DFT results

Formula, Space group, System, Method, Result, lab value
Sr3NbN3, Cmcm, -, HSE06, lattice constant a 9.115 Å; lattice constant b 11.16 Å; lattice constant c 5.516 Å; density 4.707 g/cm³; mean distance to the nearest neighbour 2.236 Å, -
farringtonite Mg3(PO4)2, "P21/c, monoclinic", -, LDA, lattice constant a 5.050 Å; lattice constant b 8.105 Å; lattice constant c 8.749 Å; cell angle β 121.11 degrees, "a = 5.07 Å (Weissenberg photographs, on the paper's own axes)"
HfCo2Ni2Ga3, "P-4m2, tetragonal", -, r²SCAN, lattice constant a 4.147 Å; lattice constant c 5.880 Å; density 10.23 g/cm³; mean distance to the nearest neighbour 2.509 Å, -
SnIn2GeP4, "Fmm2, orthorhombic", -1.5% biaxial strain in the (001) plane, r²SCAN, lattice constant a 7.842 Å; lattice constant b 9.252 Å; lattice constant c 10.52 Å; density 4.742 g/cm³; mean distance to the nearest neighbour 2.422 Å; shortest distance from Ge to its first shell of neighbours 2.312 Å, -
La2YBiO4Te2, "Amm2, orthorhombic", -2% uniaxial strain along [010], r²SCAN, lattice constant a 5.755 Å; lattice constant b 5.612 Å; lattice constant c 12.93 Å; density 7.118 g/cm³; mean distance to the nearest neighbour 2.529 Å; shortest distance from O to its first shell of neighbours 2.258 Å, -
Mo4Te5S3, Cm, -, r²SCAN+rVV10, lattice constant a 28.08 Å; lattice constant b 3.395 Å; lattice constant c 5.838 Å; density 6.749 g/cm³; mean distance to the nearest neighbour 2.534 Å; β of the conventional cell 98.70 °, -
SrCu3O4, "Pm-3n, cubic", "Ga(Cu), 1 in 12", r²SCAN, lattice constant a 5.682 Å; mean distance from the doped site to its 4 nearest neighbours 1.952 Å; change in volume per atom 0.981 %, -
H6InGaN2F6, "Cm, monoclinic", +1% biaxial strain in the (001) plane, r²SCAN, lattice constant a 9.828 Å; lattice constant b 5.750 Å; lattice constant c 5.652 Å; density 3.458 g/cm³; mean distance to the nearest neighbour 1.471 Å; shortest distance from H to its first shell of neighbours 1.021 Å, -
Sr2Fe2OS2Cl2, I4/mmm, +1% uniaxial strain along [001], r²SCAN, lattice constant a 4.230 Å; lattice constant c 19.61 Å; density 4.145 g/cm³; mean distance to the nearest neighbour 2.572 Å; shortest distance from S to its first shell of neighbours 2.668 Å; longest distance from S to its first shell of neighbours 2.668 Å, -
La3ScO, "R-3m, rhombohedral", "N(O), 1 in 7", r²SCAN, lattice constant a 7.263 Å; lattice constant c 8.896 Å; mean distance from the doped site to its 6 nearest neighbours 2.542 Å; change in volume per atom 0.422 %, -
KAuCdS2, "P2/c, monoclinic", +1% uniaxial strain along [100], HSE06, lattice constant a 7.053 Å; lattice constant b 5.561 Å; lattice constant c 7.146 Å; density 5.044 g/cm³; mean distance to the nearest neighbour 2.557 Å; longest distance from S to its first shell of neighbours 2.625 Å, -
TbB4, "P4/mbm, tetragonal", -, PBE, lattice constant a 7.117 Å; lattice constant c 4.032 Å, "a = 7.119, c = 4.029 Å (tetragonal)"